Computed values

| crystal | space group | case | method | calculated smallest direct gap [eV] | lab value |
|---|---|---|---|---|---|
| wurtzite gallium phosphide | - | - | GW (G0W0 from PBEsol) | 2.134 | GaP (wurtzite, P63mc): band gap = 2.13 eV (nanostructure, 4 K) |
| ordered WS0.5Se1.5 | Pmc21, orthorhombic | sheet, 1 layer | HSE06@PBE | 2.134 | - |
| ordered Sc0.25Al0.75N | P3m1, trigonal | on the lattice of GaAl3N4 | GW (G0W0 from PBE) | 4.438 | - |
| BN | F-43m | -2% biaxial strain in the (111) plane | GW (G0W0 from PBEsol) | 10.66 | BN (hexagonal layered, P63/mmc): smallest direct gap = 6.36 eV (film, 300 K, photocurrent excitation spectroscopy) |
| W2Zn3Mg3N8 | Pm, monoclinic | - | DFT-PBEsol | 3.151 | - |
| BAl2As3 | Imm2, orthorhombic | - | HSE06@PBE | 1.738 | - |
| Ge2CO2 | I-4m2 | -2.4% biaxial strain in the (001) plane | PBE+D3(BJ) | 1.566 | - |
| InAl5P2As4 | Pmm2 | +2.4% biaxial strain in the (010) plane | GW (G0W0 from PBE) | 1.895 | - |